Calculated properties

We ran harmonic phonons (r2SCAN+U, with PBEsol+U's Born charges) on MgCr2O4 (magnesium chromite) [No. 63] and found that its phonon entropy at 298 K calculated with r²SCAN+U is 104.3 J/(mol K), its lowest phonon frequency at cell-doubling wave vectors (r2SCAN+U, negative if imaginary) is 49 cm^-1, its ratio of upper to lower edge of the lowest phonon band gap (r2SCAN+U, 1 if no gap) is 1, its highest Γ-point phonon frequency without LO-TO splitting (r2SCAN+U) is 702 cm^-1, its largest imaginary phonon frequency (r2SCAN+U, reported as negative, 0 if none) is 0 cm^-1 and its r2SCAN+U frequency of the lowest zone-center optical mode (imaginary reported as negative) is 70 cm^-1. Experimentally, MgCr2O4 (Fd-3m) has a highest zone-centre phonon of 684 cm⁻¹ (single crystal, Raman). Experimentally, MgCr2O4 (spinel) has a standard entropy of 118.3 J/(mol K) (298 K, normal spinel, includes magnetic entropy).

When Hg2Pd3S2 [No. 166] is calculated with PET-OMAD, quasi-harmonic to first order, at constant pressure (on a structure that the potential relaxed and DFT didn't), the Cp at 300 K (MLIP) is 166.6 J/(mol K).